DFT results

compound  symmetry  system  theory  calculated band gap [eV]  lab value
Ba3GaGeH5  R3m  -  HSE06  1.2  -
aluminum tungsten oxide (Al2WO6)  P-31m  -  DD-RSH-CAM with spin-orbit coupling  4.6  -
RbSe3Cl  R3m  -  HSE06@PBE  1.9  -
lanthanum silver tantalum oxide (LaAgTa2O7)  I-4m2  -3% uniaxial deformation along [110], cell otherwise fixed  HSEsol  2.5  -
rubidium thorium fluoride (Rb2ThF6)  P-62m  -  r2SCAN  7.1  -
magnesite (magnesium carbonate)  -  -  HSE06@PBE  7.2  -
intermetallic Ta2WRh  Fm-3m  -  r2SCAN  0.0  -
AlB2-type zirconium boride  -  +1.6% uniaxial deformation along [11-20], cell otherwise fixed  r2SCAN  0.0  -
ordered AlAs0.5P0.5  P-4m2  superlattice with a 2 + 2 repeat  HSE06@PBE  2.1  -
L12 scandium trialuminide  -  biaxial ε∥ = +0.75%, (001) plane  LDA  0.0  -
strontium magnesium phosphide (Sr2MgP2)  Pnma  -  HSE06  1.9  -
RbLiSb2O6  P-31m  -  r²SCAN+rVV10  3.8  -
NaAgSe  Cmcm  -  HSE06  2.2  -
mercury uranium oxide (Hg2UO4)  C2/m  -  HSE06  2.0  -
intermetallic Sc5Rh2In4  Pbam  -  r2SCAN  0.0  -
cesium rhenium iodide (Cs2ReI6)  Fm-3m  -  HSE06  2.0  -
intermetallic LaPdPb2  P4/mmm  -  LDA (VWN)  0.0  -
rutile rhodium(IV) oxide  -  (110) plane strained biaxially by -4.5%, remaining dimensions unchanged  r2SCAN  0.0  -
ScCuTe2  P3m1  (11-20) surface, 8.5 Å film  PBE  1.0  -
cesium mercury sulfide (Cs2HgS2)  Pbam  -  DD-r²SCANH with spin-orbit coupling  4.3  -
rock-salt titanium(IV) carbide  Fm-3m  -  r2SCAN  0.0  -
palladium  -  biaxial ε∥ = -1%, (001) plane  PBEsol  0.0  unstrained Pd (Fm-3m): band gap = 0 eV (a metal, no gap)
K3Bi2Cl9  P321  -  HSE06  4.1  -
sodium cadmium zinc phosphide (Na2CdZnP2)  P21/m  -  HSE06  1.3  -
ordered HgS0.5Te0.5 (11-20)  R3m  8.8 Å thin film  PBEsol  0.7  -
β-PbO2  P42/mnm  -  HSE06  0.0  optical gap = 1.7 eV (β)
cubic BaCl2  Fm-3m  at 6 GPa  HSE06  7.0  -
GaTaO4  Pnc2  -  r²SCANh  4.9  GaTaO4 (P2/c): band gap = 4.61 eV (powder, diffuse reflectance)
lithium niobium nitride (LiNbN2)  Fdd2  -  r²SCANh  1.4  -
RuO2  P42/mnm  +0.5% uniaxial strain along [110]  r2SCAN  0.0  unstrained RuO2 (P42/mnm): band gap = 0 eV (a metal, no gap)
Pb2MgTeO6  R3  -  QSGW  5.2  -
gamma-magnesium silver antimonide  -  under 1.5 GPa  PBEsol  0.0  MgAgSb (I-4c2) at ambient pressure: band gap = 0.16 eV (estimate from experiment)